At the HSE06 level, tetragonal palladium difluoride shows an optical permittivity ε_opt of 3.30, a refractive index of 1.82, a double refraction of 0.005, a normal-incidence reflectance below the band gap of 0.084 and an electronic polarizability of 4.36 Å³ per formula unit.
At the r²SCAN with HSE06's shift level, non-crystalline Si0.54Ba0.23Zr0.23O0.885N0.59 (remark: a learned potential made the glass) shows a theoretical optical band gap (Tauc) of 3.860 eV and a RI at 633 nm of 1.959.
At the r²SCAN+rVV10 level, a Nd2O2S (0001)/rhombohedral Al2O3 (0001) stack shows an interface separation energy of 1.85 J/m^2, a minimum interfacial distance of 1.78 Å and a dipole potential step across the interface of -0.60 eV.
At the r²SCAN+rVV10 shifted to the HSE06 gap level, ZnAgRbCl4 in P2_1/m, No. 11 shows an index of refraction along b at a wavelength of 589 nm of 1.75, a RI at 589 nm (vibration direction 43° from a) of 1.76 and a refractive index at 589 nm at 25° to the c axis of 1.79.
At the r²SCAN level, MgBaTe2O7 in Ama2, No. 40 shows an atomic volume of 14.2 A^3/atom. When it is measured, the volume is 14.04 Å³/atom (296 K, diffraction).
According to r²SCAN, AuAg3Sr in Cmcm, No. 63 has a Sr-site Vzz of 3.38 ×10²¹ V/m², an EFG asymmetry parameter η at the Sr site of 0.00, an absolute value of the nuclear quadrupole coupling constant of strontium of 24.9 MHz and a Sr NQR frequency ν_NQR (highest line) of 4.15 MHz.
According to HSE06, SnZr2N in R3m, No. 160 (at the lattice parameters of Ti2SnN) has an electronic DOS in a window of about ±0.2 eV centered on the Fermi energy of 0.228 states/eV per atom and an average Fermi velocity of 8.503 10⁵ m/s.
According to r²SCAN, half-Heusler TiNiSn in F-43m (at 600 K) has a percentage ratio of third-order to harmonic forces under classical thermal sampling of 20, a percentage share of four-phonon interactions in the scattering of heat-conducting phonons of 7 and an off-diagonal contribution to lattice thermal conductivity in percent of 1.
According to r²SCAN, Pd7P2Te in I4/mmm, No. 139 (remark: metallic, and in good metals electrons carry most of the heat) has a ratio of bulk to shear moduli (K/G) of 5.43, a longitudinal sound velocity vL of 4.42 km/s, a transverse elastic wave velocity vt of 1.70 km/s, an average speed of sound of 1.93 km/s, a θ_Debye of 228 K and a minimal lattice thermal conductivity (k_min) of 0.69 W/m·K.
According to r²SCAN+rVV10, LaBa5S6 in C2/m, No. 12 has a ρ × λ (worst axis) of 54.3 ×10⁻¹⁶ Ω m².
At the r²SCAN level, Bi5La3O12 in I-43m, No. 217 shows a root-mean-square displacement of La along one axis at 0 K of 0.034 Å, a root-mean-square displacement of Bi along one axis at 0 K of 0.031 Å and a root-mean-square displacement of O along one axis at 0 K of 0.062 Å.
According to HSE06, a Se–Re defect pair (Se_S–Re_Mo) in 2H-molybdenum(IV) sulfide in P6_3/mmc, No. 194 (remark: the donor level of Re_Mo is probably too deep) has an E_bind for EF at the VBM (energy released on pairing) of 0.04 eV, an E_bind for EF at midgap (energy released on pairing) of 0.04 eV, an E_bind for EF at the CBM (energy released on pairing) of 0.06 eV and an E_bind for neutral defects (energy released on pairing) of 0.04 eV.